Formula, Symmetry, Case, Method, Result, lab value
AuCu3-type LuGa3, -, -, DFT (r2SCAN), mean atomic volume 18 Å3/atom, volume 18.11 Å³/atom (diffraction)
SiSe2, P21/c, "Si on Se's site, site 4e at 0.49 0.19 0.73", r2SCAN+rVV10 with HSE06 band edges, number of unpaired electrons in the +2 charge state 0.00; number of unpaired electrons in the +1 charge state 1; number of unpaired electrons in the 0 charge state 0.00; number of unpaired electrons in the -1 charge state 1; number of unpaired electrons in the -2 charge state 0.00, -